In the lab, TlBr (Pm-3m) shows a zone-centre TO phonon of 43 cm⁻¹ (infrared reflectivity oscillator fit). We ran HSE06 on rock-salt TlBr (Fm-3m) (remark: without LO-TO splitting) and found that its highest optical phonon frequency at Γ is 48 cm-1.
We ran r²SCAN on PtAlTaO6 (P42nm) (remark: without LO-TO splitting) and found that its highest optical phonon frequency at Γ is 839 cm-1.
When orthorhombic barium zinc selenide Ba2ZnSe3 (Pnma) is calculated with r²SCAN+rVV10 (remark: without LO-TO splitting), the highest optical phonon frequency at Γ is 225 cm-1.
We ran PBEsol on tetragonal ordered Mg0.2Hg0.4Zn0.4Te (I-4m2) (remark: without LO-TO splitting) and found that its highest optical phonon frequency at Γ is 278 cm-1.
We ran HSE06 on tetragonal Ir-Pt-Al compound IrPt4Al5 (P4/mmm) (remark: without LO-TO splitting) and found that its highest optical phonon frequency at Γ is 394 cm-1.
We ran PBEsol on NiAs-type magnesium telluride (remark: without LO-TO splitting) and found that its highest optical phonon frequency at Γ is 306 cm-1.
When unstrained SiO2 (P42/mnm) is measured, the highest zone-centre phonon is 966.2 cm⁻¹ (Raman). When tetragonal silicon(IV) oxide (I-42d) (+1% uniaxial strain along [110]) is calculated with PBEsol (remark: without LO-TO splitting), the highest optical phonon frequency at Γ is 1106 cm-1.
When monoclinic thallium vanadium oxide Tl2V8O21 (C2/m) is calculated with r²SCAN (remark: has imaginary modes; without LO-TO splitting), the highest optical phonon frequency at Γ is 1066 cm-1.
When CuGaSeTe (Cc) is calculated with PBEsol (remark: without LO-TO splitting), the highest optical phonon frequency at Γ is 233 cm-1.
We ran r²SCAN on cubic lithium hafnium rhodium germanide LiHfRhGe (F-43m) (remark: without LO-TO splitting) and found that its highest optical phonon frequency at Γ is 409 cm-1.
When monoclinic Mo-Al compound Mo3Al8 (C2/m) is calculated with r²SCAN (remark: without LO-TO splitting), the highest optical phonon frequency at Γ is 420 cm-1.
We ran r²SCAN on monoclinic strontium zinc fluoride Sr2Zn3F10 (C2/m) (remark: has imaginary modes; without LO-TO splitting) and found that its highest optical phonon frequency at Γ is 533 cm-1.
We ran PBEsol on cubic nickel platinum nitride Ni3PtN (Pm-3m) (remark: without LO-TO splitting) and found that its highest optical phonon frequency at Γ is 450 cm-1.
When afwillite (Ca3Si2O6(OH)2·2H2O) is calculated with r²SCAN (remark: without LO-TO splitting), the highest optical phonon frequency at Γ is 3458 cm-1.
We ran PBEsol on tetragonal Ba2InO3Br (P4/nmm) (-2% biaxial strain in the (001) plane) (remark: without LO-TO splitting) and found that its highest optical phonon frequency at Γ is 571 cm-1.
When rhombohedral Ti3TeS8 (R-3m) is calculated with r²SCAN+rVV10 (remark: has imaginary modes; without LO-TO splitting), the highest optical phonon frequency at Γ is 364 cm-1.
When Bi3O5 (P-1) is calculated with r²SCAN (remark: has imaginary modes; without LO-TO splitting), the highest optical phonon frequency at Γ is 598 cm-1.
We ran r²SCAN+U on monoclinic ordered In1.5Ga0.5TiO5 (P21) (remark: without LO-TO splitting) and found that its highest optical phonon frequency at Γ is 882 cm-1.
When monoclinic Mo-Cu compound Mo3Cu (P2/m) (on the lattice of Mo3Ag) is calculated with EAM (force field) (remark: without LO-TO splitting), the highest optical phonon frequency at Γ is 244 cm-1.
When triclinic ordered KSnTe0.5Se2.5 (P1) is calculated with r²SCAN (remark: without LO-TO splitting), the highest optical phonon frequency at Γ is 246 cm-1.
Measurements on KCuC2 (P42/mmc) find a highest zone-centre phonon of 1959 cm⁻¹ (powder, Raman). We ran SG4 on tetragonal potassium copper carbide KCuC2 (P4/mmm) (remark: without LO-TO splitting) and found that its highest optical phonon frequency at Γ is 1965 cm-1.
We ran r²SCAN on tetragonal copper zinc hafnium sulfide Cu2ZnHfS4 (I-42m) (+0.8% biaxial strain in the (001) plane) (remark: without LO-TO splitting) and found that its highest optical phonon frequency at Γ is 371 cm-1.
When monoclinic BaC2O4·2H2O (P21/c) is calculated with r²SCAN+rVV10 (remark: without LO-TO splitting), the highest optical phonon frequency at Γ is 3466 cm-1.
We ran PBEsol on tetragonal bismuth oxyselenide (I4/mmm) (-1% uniaxial strain along [100]) (remark: without LO-TO splitting) and found that its highest optical phonon frequency at Γ is 435 cm-1.
When Ta6C3N (R3) is calculated with PBEsol (remark: without LO-TO splitting), the highest optical phonon frequency at Γ is 712 cm-1.
When orthorhombic Hf3CO2 (Immm) is calculated with r²SCAN (remark: without LO-TO splitting), the highest optical phonon frequency at Γ is 713 cm-1.
When monoclinic lithium tin bromide LiSnBr3 (P21/m) is calculated with PBEsol (remark: without LO-TO splitting), the highest optical phonon frequency at Γ is 334 cm-1.
When monoclinic YBS3 (C2/m) (+1.5% biaxial strain in the (001) plane) is calculated with PET-OMAD-S (machine-learned potential) (remark: without LO-TO splitting), the highest optical phonon frequency at Γ is 679 cm-1.
We ran PET-OMAD-S (machine-learned potential) on tetragonal ordered In0.8Al0.2As (I-4m2) (remark: without LO-TO splitting) and found that its highest optical phonon frequency at Γ is 337 cm-1.
We ran HSE06+D3(BJ) on VTe2 (P-3m1) (+3.6% shear strain between [1-100] and [0001]) (remark: without LO-TO splitting) and found that its highest optical phonon frequency at Γ is 270 cm-1.
When Sr2BiCoO6 (I4/m) is calculated with r²SCAN+U (remark: has imaginary modes; without LO-TO splitting), the highest optical phonon frequency at Γ is 657 cm-1.
We ran HSE06 on Mg2ZnCdTi2O8 (Imm2) (remark: without LO-TO splitting) and found that its highest optical phonon frequency at Γ is 742 cm-1.